{"formula": "AcNbO4", "sg": "Pnma", "xc": "r²SCAN+rVV10", "theoretical density [g cm⁻³]": 7.41, "atomization energy per atom [eV/atom]": 7.12}
{"formula": "GeO", "sg": "Pca2_1", "case": "missing Ge atom (v(Ge)), at the defect's most favorable μ limit", "xc": "r²SCAN+rVV10 with HSE06 band edges", "remark": "further charges may be stable", "formation energy E_f of the defect with charge -2 for a Fermi level at the top of the valence band [eV]": 3.41}
{"formula": "MnSc3Hf3N8", "sg": "R-3m", "xc": "r2SCAN", "K_0 [GPa]": 225}
{"formula": "Hf2ZrGa4", "sg": "I4/mmm", "xc": "r2SCAN", "mean ε2 over 800–2500 nm (interband only, no Drude term)": 19}
{"formula": "NiAs-type AlAs", "xc": "r2SCAN", "√⟨u²⟩ per Cartesian component for Al at 0 K [Å]": 0.057, "√⟨u²⟩ per Cartesian component for As at 0 K [Å]": 0.041}
{"formula": "Pt6Sn2B", "sg": "C2/m", "xc": "r2SCAN", "2p-projected electron count per B site in the occupied bands": 2.4, "boron 2p band centre (filled states only, Fermi level at zero) [eV]": -5.73}
{"formula": "RhPt2Al4", "sg": "R-3m", "xc": "r2SCAN", "volume-normalized absorption cross section of a small nanosphere in water (400–700 nm) [μm²/μm³]": 22, "volume-normalized absorption cross section of a small nanosphere in water (700–1350 nm) [μm²/μm³]": 5.8}
{"formula": "CO2", "sg": "Pa-3", "case": "at 2 GPa", "xc": "rVV10", "cell volume per atom [Å³/atom]": 12.4, "expt.": "CO2 (Pa-3) at ambient pressure: volume = 14.82 Å³/atom (150 K, diffraction)"}